1. Nb2NiLaO7I in No. 123: PBEsol+DMFT largest long-lived d-shell local moment in the paramagnetic state 1.758 Bohr magnetons, largest unscreened (instantaneous) d-shell local moment 1.838 Bohr magnetons
2. ZrTl2Ge3O9 in No. 176: HSE06 formation energy per atom -1.92 eV atom⁻¹
3. AlYBa2O5 in No. 14: r2SCAN pressure derivative of the band gap 103 meV/GPa, calculated dE_g/d ln V -8.22 eV, calculated volume deformation potential of the minimum direct band gap -8.54 eV, bulk modulus B 79.4 GPa
4. Ca2SrCs3F9 in No. 164: r2SCAN shifted to the HSE06 gap optical absorption edge at 1 μm⁻¹ (direct transitions only) 8.98 eV, calculated absorption onset relative to the band gap 0.04 eV, optical absorption edge at 10 μm⁻¹ (direct transitions only) 9.84 eV, α_direct at λ = 589 nm 0.00 per μm, theoretical maximum power conversion efficiency of a 0.5 μm thick solar cell from direct absorption 0.0 %
5. C10H8FNO2S in No. 2: r2SCAN+rVV10 volume 10.1 A^3/atom; vs lab value: volume = 10.51 Å³/atom (113 K, diffraction)
6. Ta2Nb5 in I4/mmm: WC N(E) within ~0.2 eV of E_F 1.476 states/eV per atom
7. Mo4InSe8 in No. 216: r2SCAN N_V (300 K) 5.5e+20 cm⁻³, VB1–VB2 splitting in the spin channel of the VBM 0.03 eV, depth of the opposite-spin valence-band top below the VBM 0.09 eV
8. MgMo4Ir5 in P4/mmm, (110) surface, 3.9 Å film: r2SCAN N(E) within ~0.2 eV of E_F 0.895 states/eV per atom
9. UCr2O6 in No. 162: r2SCAN+U root mean square atomic displacement (Cr, ∥ c, 298 K) 0.058 Å, √⟨u_⊥c²⟩ of Cr at 298 K 0.055 Å, root mean square atomic displacement (U, ∥ c, 298 K) 0.044 Å, √⟨u_⊥c²⟩ of U at 298 K 0.050 Å, root mean square atomic displacement (O, ∥ c, 298 K) 0.075 Å, √⟨u_⊥c²⟩ of O at 298 K 0.072 Å
10. MgInGaTe4 in I-4: HSE06+SOC intrinsic σ/τ along the a axis at 900 K 7.6e-05 ×10¹⁸ per Ω m s, undoped electrical conductivity over relaxation time along the c axis at 900 K 5.5e-05 ×10¹⁸ per Ω m s
11. MAX-phase GaTi2C(20-21) surface: r2SCAN E_surf 2.13 J m-2
12. Cu4O9P2 in No. 62, calculated at 300 K: r2SCAN median mean free path (MFP) of heat-conducting phonons 14 nm, median group velocity of heat-carrying phonons 2.5 km/s, κ-weighted median phonon relaxation time 5.2 ps
13. C7H6N4O2 in No. 14: r2SCAN+SOC spin-splitting energy ΔE (VB) 0.00 meV, valence-band spin-splitting coefficient α 0.00 eV Å, spin splitting of the conduction band 0.00 meV, spin-splitting coefficient α for conduction electrons 0.00 eV Å
14. berlinite (aluminium phosphate) in No. 152: r2SCAN V_zz(Al) 1.06 ×10²¹ V/m², electric field gradient asymmetry η at the aluminum nucleus 0.37, Al quadrupolar coupling magnitude 3.75 MHz, highest Al NQR frequency 1.10 MHz, V_zz(P) 0.53 ×10²¹ V/m², electric field gradient asymmetry η at the phosphorus nucleus 0.83
15. IrPSeS3 in No. 12: r2SCAN+rVV10 K/G 1.93, speed of sound (longitudinal) 3.58 km/s, shear sound velocity 1.98 km/s, average elastic wave velocity v_m 2.21 km/s, Debye temperature (Θ_D) 239 K, κ_L,min 0.55 W/(m·K)
16. HoCu4Ag in F-43m, (110) surface, ending in half a plane of Cu over HoCu2Ag: r2SCAN mean of the two principal surface stresses (tension positive) 1.0 N/m
17. SrSi7P10 in P1, at 600 K: r2SCAN frequency below which phonons contribute 50% of κ_L 90 1/cm, frequency below which phonons contribute 90% of κ_L 305 1/cm
18. Nb3Rh4Pd in Pmma: r2SCAN average Bader volume per Nb atom 13.2 Å^3, average Bader volume per Rh atom 16.6 Å^3, average Bader volume per Pd atom 15.5 Å^3
19. UCs2I4Br2 in No. 2: r2SCAN+U fully spin-polarised energy range at the top of the valence band 0.29 eV, fully spin-polarised energy range at the bottom of the conduction band 1.07 eV
20. SrLaAg2Ge2 in P-3m1: HSE06 lowest Γ-point phonon frequency excluding acoustic modes (imaginary reported as negative) 57.60 1/cm
21. La2MgPd3Zn4 in P-4m2: r2SCAN plasma frequency 4.28 eV, root-mean-square Fermi velocity 5.24 ×10⁵ m/s, figure of merit ρ_0λ 15.0 ×10⁻¹⁶ Ω m², lowest plasma frequency ω_p 2.98 eV, ħω_p (max) 4.80 eV, ρλ along the most favorable axis 12.1 ×10⁻¹⁶ Ω m²
22. Ge3Te2Se in No. 59: r2SCAN+rVV10 bulk modulus B 40.9 GPa
23. In12ZnCa3 in No. 123: r2SCAN bulk modulus B_0 42 GPa
24. Ta3Pb in Cmcm: r2SCAN lowest Γ-point phonon frequency excluding acoustic modes (imaginary reported as negative) 42.13 1/cm